First-principles data

[HSE06 hybrid DFT] K₄Sn₄As₂SbP in Cm: computed energy gap = 0.9 eV
[r²SCAN+U] CaNi₄O₈ in R-3m: constant-volume specific heat (Cv, 298 K) = 0.562 kJ/(kg K)
[r²SCAN + SOC] TlCu3Se2 in C2/m (remark: The undoped crystal's own electrons and holes change the coefficient by 10 μV/K or more up to 10¹⁹ per cm³ at 300 K, up to 10²⁰ at 600 K and up to 10²⁰ at 900 K, and the second set's often at heavier doping and lower temperature too. Those values, of which some even have their sign reversed, hang on the gap, and on giving electrons and holes the same relaxation time. r2SCAN usually makes a gap too narrow. HSE06 gives these bands a gap of 0.62 eV): 300 K thermoelectric power (TEP) without doping = -54 μV K⁻¹, 600 K thermoelectric power (TEP) without doping = -84 μV K⁻¹, 900 K thermoelectric power (TEP) without doping = -90 μV K⁻¹
[r²SCAN with HSE06 band edges] SrGa2Si2O8 in C2/c, Si on Ga's site, site 8f at 0.13 0.07 0.88, in the growth that favours it most: E_form (E_F at midgap) = -1.10 eV
[r2SCAN meta-GGA] SmFeB₄ in Pbam: V/N = 10 Å³ per atom [experiment: volume 9.92 Å³/atom (diffraction)]
[r2SCAN meta-GGA] SrBi₂O₆(0001) in P-31m, terminated by a half-occupied layer of Sr over 3 O: outward displacement of the outermost Sr atoms relative to the slab centre = -0.52 Å
[r²SCAN+rVV10] RbRaVS₄ in P2₁/m: electron effective mass for density of states calculations = 3.4 m_e, effective DOS N_c (T = 300 K) = 1.6e+20 cm^-3, energy separation to the next conduction band = 0.09 eV, m_h* = 1.7 m_e, m*_DOS,h = 3.7 m_e, hole effective density of states (Nv) at room temperature = 1.8e+20 cm^-3
[r²SCAN+U] zeta-V₂O₅: ρ = 3.46 g/cm³, decomposition energy (negative if stable) = 33 meV/atom [experiment: V2O5 (rhombic, Pmmn): density 3.357 g/cm³ (291 K)]
[HSE06 hybrid DFT] monoclinic HfO₂ in P2₁/c, S-for-O substitution adjacent to a Lu-for-Hf substitution (remark: Lu_Hf–S_O(+7) may not be converged; a level of Lu_Hf–S_O may be missing): metastable (+7/+6) thermodynamic transition level above the valence band edge = 1.40 eV, metastable (+7/+6) thermodynamic transition level below the conduction band edge = 4.29 eV
[PET-OMat-S (machine-learned potential)] V₂MnAl in P4₂/mmc: elastic stiffness c44 = 71.25 GPa, Poisson's ratio (Voigt–Reuss–Hill average) = 0.311, longitudinal wave velocity of the polycrystalline aggregate = 6.523 km/s, transverse elastic wave velocity in the polycrystal = 3.416 km/s, θ_D^el = 485.9 K
[r2SCAN meta-GGA] LaMgZn2In in I-4m2: 11 component of the elastic stiffness tensor in Voigt notation = 119 GPa, 12 component of the elastic stiffness tensor in Voigt notation = 23.5 GPa, 13 component of the elastic stiffness tensor in Voigt notation = 44.4 GPa, 33 component of the elastic stiffness tensor in Voigt notation = 105 GPa, 44 component of the elastic stiffness tensor in Voigt notation = 48.4 GPa, 66 component of the elastic stiffness tensor in Voigt notation = 40.5 GPa
[r2SCAN meta-GGA] Ti2VRu in P4/mmm: number of electrons in occupied 3d states per Ti atom = 2.9, Ti 3d-band center vs. E_F (occupied states) = -2.05 eV, number of electrons in occupied 3d states per V atom = 3.9, V 3d-band center vs. E_F (occupied states) = -1.80 eV, number of electrons in occupied 4d states per Ru atom = 7.4, Ru 4d-band center vs. E_F (occupied states) = -2.74 eV